We ran r2SCAN+U+rVV10 shifted to the HSE06 gap on NaTl2TiBr6 (P-1) and found that its long-wavelength index of refraction is 2.03, its electronic contribution to the dielectric constant is 4.10, its RI at 589 nm is 2.10, its long-wavelength Δn is 0.031, its optical anisotropy Δn (589 nm) is 0.042 and its photon energy at which the direct absorption coefficient reaches 1 μm⁻¹ is 2.73 eV. When n = 2 Ruddlesden–Popper Ba3Hf2S7 is calculated with r2SCAN+rVV10 shifted to the HSE06 gap, the long-wavelength index of refraction is 2.57, the electronic contribution to the dielectric constant is 6.60, the RI at 589 nm is 2.84, the long-wavelength Δn is 0.018, the optical anisotropy Δn (589 nm) is 0.025 and the photon energy at which the direct absorption coefficient reaches 1 μm⁻¹ is 1.87 eV. When rhombohedral As1 Cd1 Cs1 O4 (R-3, no. 148) is calculated with r2SCAN shifted to the HSE06 gap, the long-wavelength index of refraction is 1.70, the electronic contribution to the dielectric constant is 2.90, the RI at 589 nm is 1.73, the long-wavelength Δn is 0.000, the optical anisotropy Δn (589 nm) is 0.001 and the Abbe's number is 41. We ran r2SCAN+rVV10 shifted to the HSE06 gap on orthorhombic CaCl2 (Pnnm, no. 58) and found that its long-wavelength index of refraction is 1.66, its electronic contribution to the dielectric constant is 2.76, its RI at 589 nm is 1.68, its long-wavelength Δn is 0.024, its optical anisotropy Δn (589 nm) is 0.025 and its Abbe's number is 49. As measured, CaCl2 (Pnnm) has a refractive index of 1.605 (hydrophilite, at 589 nm). When monoclinic Cl6 K1 Li1 Zn2 (C2/c, no. 15) is calculated with r2SCAN+rVV10 shifted to the HSE06 gap, the long-wavelength index of refraction is 1.65, the electronic contribution to the dielectric constant is 2.71, the RI at 589 nm is 1.67, the long-wavelength Δn is 0.017, the optical anisotropy Δn (589 nm) is 0.019 and the Abbe's number is 45. We ran r2SCAN shifted to the HSE06 gap on monoclinic Al1 O4 P1 (P2_1, no. 4) and found that its long-wavelength index of refraction is 1.44, its electronic contribution to the dielectric constant is 2.09, its RI at 589 nm is 1.45, its long-wavelength Δn is 0.004, its optical anisotropy Δn (589 nm) is 0.004 and its Abbe's number is 89. Experimentally, Al1 O4 P1 (P3221) has an electronic permittivity of 2.32 (in the basal plane, optical value quoted from Weber's handbook). Experimentally, Al1 O4 P1 (cristobalite type) has a refractive index of 1.465 (at 589 nm). We ran r2SCAN+U shifted to the HSE06 gap on monoclinic Al2 Ni1 O4 (Cm, no. 8) and found that its long-wavelength index of refraction is 1.79, its electronic contribution to the dielectric constant is 3.20, its RI at 589 nm is 1.81, its long-wavelength Δn is 0.008, its optical anisotropy Δn (589 nm) is 0.008 and its Abbe's number is 54. Experiment gives Al2 Ni1 O4 (Fd-3m) a refractive index of 1.875 (at 589 nm). We ran r2SCAN+U shifted to the HSE06 gap on monoclinic As1 Ni3 O8 V1 (C2/m, no. 12) and found that its long-wavelength index of refraction is 2.09, its electronic contribution to the dielectric constant is 4.39, its RI at 589 nm is 2.16, its long-wavelength Δn is 0.054, its optical anisotropy Δn (589 nm) is 0.059 and its Abbe's number is 23. When trigonal Ag1 Cl6 Mn1 Y1 (P-31c, no. 163) is calculated with r2SCAN+U+rVV10 shifted to the HSE06 gap, the long-wavelength index of refraction is 1.85, the electronic contribution to the dielectric constant is 3.41, the RI at 589 nm is 1.88, the long-wavelength Δn is 0.020, the optical anisotropy Δn (589 nm) is 0.020 and the Abbe's number is 34. When rhombohedral Cs4 Np1 Se8 Y3 (R-3m, no. 166) is calculated with r2SCAN+rVV10 shifted to the HSE06 gap, the long-wavelength index of refraction is 2.26, the electronic contribution to the dielectric constant is 5.12, the RI at 589 nm is 2.46, the long-wavelength Δn is 0.123, the optical anisotropy Δn (589 nm) is 0.237 and the photon energy at which the direct absorption coefficient reaches 1 μm⁻¹ is 1.90 eV. We ran r2SCAN shifted to the HSE06 gap on Ag6SeS2 (C2/m) and found that its long-wavelength index of refraction is 2.93, its electronic contribution to the dielectric constant is 8.58, its RI at 589 nm is 3.38, its long-wavelength Δn is 0.212, its optical anisotropy Δn (589 nm) is 0.934 and its photon energy at which the direct absorption coefficient reaches 1 μm⁻¹ is 1.09 eV. When triclinic C3H5N3O4S (P-1, no. 2) is calculated with r2SCAN+rVV10 shifted to the HSE06 gap, the long-wavelength index of refraction is 1.67, the electronic contribution to the dielectric constant is 2.80, the RI at 589 nm is 1.70, the long-wavelength Δn is 0.319, the optical anisotropy Δn (589 nm) is 0.341 and the Abbe's number is 45.